First-principles data

Calculations on the (10-10) Pt₃Cu surface [R-3m] (6.3 Å thick) with DFT (PBEsol) yield a surface energy of 2.11 J/m². With HSE06 hybrid DFT, we obtain for ZnCoCm2O6 [R-3] a sizes of the largest moments within atomic spheres (Cm) of 6.42 μB and a sizes of the largest moments within atomic spheres (Co) of 1.07 μB. Calculations on Mg₂IrIn [P6₃/mmc] with r2SCAN meta-GGA yield a plasma frequency of 5.24 eV, a rms Fermi velocity of 6.73 ×10⁵ m/s, a resistivity times mean free path of 13.0 ×10⁻¹⁶ Ω m², a lowest plasma frequency of 4.63 eV, a highest plasma frequency of 5.52 eV and a resistivity times mean free path along best axis of 12.6 ×10⁻¹⁶ Ω m². With r2SCAN meta-GGA, we obtain for glaserite-type K₃LuV₂O₈ an electrons per atom (filled shells, K 3p) of 6.0, a band centre from the valence band top (filled shells, K 3p) of -11.36 eV, an electrons per atom (filled shells, Lu 5d) of 1.2, a band centre from the valence band top (filled shells, Lu 5d) of -2.58 eV, an electrons per atom (filled shells, Lu 4f) of 14 and a band centre from the valence band top (filled shells, Lu 4f) of -1.37 eV. Calculations on a fcc Ag (110)/mullite-type Bi₂Al₄O₉ (100) stack with r²SCAN+rVV10 yield a shortest distance across of 2.35 Å and an interface dipole of 1.08 eV. With r2SCAN meta-GGA, we obtain for Mg₂Ir₃Zn [P6₃/mmc] a largest spin moment within a sphere of 0.30 μB. Experiment gives MgTe (F-43m) a band gap of 3.5 eV (quoted in the Experimental column of Table 1) and a band gap of 3.67 eV (2 K). Calculations on MgTe [Fm-3m] with r²SCAN+rVV10 yield a calculated least direct gap of 2.88 eV and a calculated band gap with spin-orbit coupling of 0.69 eV. Calculations on C on O's site in alpha-Bi2O3 [P21/c] (site 4e at 0.28 0.2 0.21, in the growth that favours it most) with r²SCAN with HSE06 band edges (remark: further charges may be stable) yield a formation energy with Fermi level at valence band top (charge +2) of 1.60 eV, a formation energy with Fermi level at valence band top (charge +1) of 3.86 eV, a formation energy with Fermi level at valence band top (charge 0) of 5.94 eV and a formation energy with Fermi level at valence band top (charge -1) of 7.23 eV. Calculations on half-Heusler ScNiBi (temperature: 300, bands: hse06, carriers: holes, doping: 19) with r²SCAN's bands fitted to HSE06's (with spin-orbit coupling) yield a band gap of the bands used, in HSE06 with spin-orbit coupling of 0.18 eV. Calculations on Ag2PbSiF8 [P2/m] with r²SCAN shifted to the HSE06 gap yield a refractive index at 589 nm (at 23° from c) of 1.63, a refractive index at 589 nm (along b) of 1.63 and a refractive index at 589 nm (at 31° from a) of 1.67. With r2SCAN meta-GGA, we obtain for V12IrSn3 [Pmmm] a states at Fermi level with spin-orbit coupling of 0.88 per eV per atom. Calculations on CoPd₂PtTe₆ [R-3] with r2SCAN meta-GGA yield a density of 8.803 g/cm³, a mean distance to the nearest neighbour of 2.619 Å, a lattice constant a of 6.947 Å, a lattice constant c of 16.69 Å and a mean distance from the Te site to its 4 nearest neighbours of 2.716 Å.